Calculated properties

At the DFT-r2SCAN level, YSc3Ge (I4/mmm) shows a volume of 23.9 Å3/atom.
According to DFT-PBEsol, cubic Al3Cu (Pm-3m, No. 221) has a volume of 14.8 Å3/atom.
At the DFT-r2SCAN level, K2CaP4O12 (I-4) shows a volume of 14.4 Å3/atom.
At the r²SCAN+rVV10 level, orthorhombic CeCl2F6 (Immm, No. 71) shows a volume of 16.2 Å3/atom.
At the DFT-PBE level, cubic scandium monoxide (ScO) (Fm-3m, No. 225) shows a volume of 11.2 Å3/atom.
At the DFT (LDA) level, L12 AgPt3 shows a volume of 14.9 Å3/atom. As measured, AgPt3 (Pm-3m) has a volume of 14.83 Å³/atom (diffraction).
At the DFT-PBEsol level, rock-salt rubidium chloride shows a volume of 35.0 Å3/atom. Experimentally, it has a volume of 35.63 Å³/atom (diffraction).
According to DFT-PBE, trigonal calcium magnesium nitride (CaMg2N2) (P-3m1, No. 164) has a volume of 13.4 Å3/atom.
According to DFT-PBEsol, 3C-SiC (F-43m) (at 9 GPa) has a volume of 10.0 Å3/atom. In experiments on SiC (F-43m) at ambient pressure, the volume is 10.35 Å³/atom (diffraction).
At the DFT-r2SCAN level, behierite (tantalum borate) shows a volume of 8.8 Å3/atom. Experiment gives TaBO4 (I41/amd) a volume of 8.82 Å³/atom (diffraction).
According to r²SCAN+rVV10, rhombohedral HfSnO3 (R-3c, No. 167) has a volume of 13.5 Å3/atom.
According to DFT-PBEsol, trigonal SrAlGeH (P3m1, No. 156) has a volume of 18.7 Å3/atom.